Calculated properties

La2SeF2Cl2 [R-3m], -2.4% strain applied along the [1-100] axis; PET-MAD-S 1.6+D3(BJ) (machine-learned potential); volume 22.1 Å³ per atom
IrNiSi [P4/nmm]; PBEsol; lowest optical phonon at the zone centre (negative if imaginary) 83.16 cm⁻¹
YRu2RhB2 [Cmmm]; r2SCAN; electrons per atom (filled shells, B 2p) 2.4; band centre from the Fermi level (filled shells, B 2p) -3.98 eV
ordered InAs0.5P0.5 [I-42d], interstitial arsenic, in the growth environment that most promotes this defect; r²SCAN+rVV10 with HSE06 band edges; formation energy with Fermi level in mid gap 2.62 eV
ordered Hf0.8Zr0.2N [I4/m], (0 0 1) slab; the study of adsorption in HSE06+D4 (starting from r²SCAN's structures); adsorption energy of H by HSE06+D4 -0.66 eV
ordered Sc3PSe1.5S0.5 [C2/m]; r2SCAN; elastic constant (C46) -8.8 GPa
CaBiRh2O6 [R3]; r2SCAN; energy of formation -1.48 eV per atom
AgAuP3 [C2/m]; r²SCAN + spin-orbit coupling (remark: The undoped crystal's own electrons and holes change the coefficient by 10 μV/K or more up to 10¹⁸ per cm³ at 300 K, up to 10¹⁹ at 600 K and up to 10²⁰ at 900 K, and the second set's often at heavier doping and lower temperature too. Those values, of which some even have their sign reversed, hang on the gap, and on giving electrons and holes the same relaxation time. r2SCAN usually makes a gap too narrow. HSE06 gives these bands a gap of 0.56 eV); undoped Seebeck coefficient (best conducting, 300 K) -285 μV/K; undoped Seebeck coefficient (best conducting, 600 K) -195 μV/K; undoped Seebeck coefficient (best conducting, 900 K) -170 μV/K; undoped Seebeck coefficient (second, 300 K) 11 μV/K; undoped Seebeck coefficient (second, 600 K) 35 μV/K; undoped Seebeck coefficient (second, 900 K) 43 μV/K
C14H8Li2O4 [P21/c]; r²SCAN+rVV10; mean electron mass 3.30 electron masses
hexagonal Pd2Ge, under biaxial strain of +2% in the (0001) plane; PBEsol; lowest optical phonon at the zone centre (negative if imaginary) 64.39 cm⁻¹
Cs15AgCa16I16Br32 [Cm]; r²SCAN0; net moment 0.00 μB per atom
Nb2NiRh [P4/mmm]; r2SCAN; plasma frequency 6.40 eV; rms Fermi velocity 5.03 ×10⁵ m/s; resistivity times mean free path 6.83 ×10⁻¹⁶ Ω m²; lowest plasma frequency 6.24 eV; highest plasma frequency 6.72 eV; resistivity times mean free path along best axis 6.33 ×10⁻¹⁶ Ω m²
SrSn8 [I4/mmm]; r2SCAN; nearest neighbours (Sn–Sn) 2.99 Å; nearest neighbours (Sr–Sn) 3.54 Å
UAu2Sn [R-3m], +0.75% uniaxial strain along [1-100]; PBEsol; volume 20.9 Å³ per atom [measured: unstrained UAu2Sn (Fm-3m): volume = 21.10 Å³/atom (diffraction)]
Ti3V3C4Si2 [P3m1]; r2SCAN; density 4.962 g/cm³; mean distance to the nearest neighbour 2.159 Å; lattice constant a 2.998 Å; lattice constant c 17.23 Å; mean distance from the V site to its first shell of neighbours 2.087 Å
AgInAl4Te8 [C2], (0 0 1) slab, Te termination above Al, Te, Te and InAl, from the bulk band edges; HSE06; surface ionization energy 5.41 eV
MoSeS [P-3m1], holes in the valence band; HSE06 + spin-orbit coupling; Seebeck coefficient at 300 K (doping 1e+18 per cm³) 486 μV/K; Seebeck coefficient at 300 K (doping 1e+19 per cm³) 291 μV/K; Seebeck coefficient at 300 K (doping 1e+20 per cm³) 118 μV/K; Seebeck coefficient at 300 K (doping 1e+21 per cm³) 17 μV/K
Ag3SbBr2F6 [C2/m]; r2SCAN; hole mass (at 10° from the normal to the ab plane) 1.1 m_e; hole mass (along b) 1.1 m_e; hole mass (at 10° from a) 3.0 m_e
4H-SiC(0001) contacted by AuZn; r²SCAN with HSE06 band edges (remark: this method failed its lab check); electron barrier 1.57 eV; hole barrier 1.56 eV
Ca3InN [Pm-3m]; vdW-DF3-opt1; volume 23.1 Å³ per atom
Cu2SiSeS2 [Imm2]; r2SCAN; calculated band gap 0.50 eV
ordered Rb0.5K0.5PtO2 [Amm2]; r2SCAN; nearest neighbours (Pt–O) 1.95 Å; nearest neighbours (K–O) 2.74 Å; nearest neighbours (Rb–O) 2.78 Å
Rb3Cd2ZnF9 [P-3m1]; r2SCAN; energy above hull 1 meV/atom; cohesive energy 3.67 eV/atom; density 4.98 g/cm³
SrCo2Al9 [P6/mmm]; r²SCAN+DMFT at 600 K with a fixed double counting; magnetic ions' share of the states at the poorer edge of the gap by DMFT, taken as 0 if there is no gap or a wide band sets it 0.00 %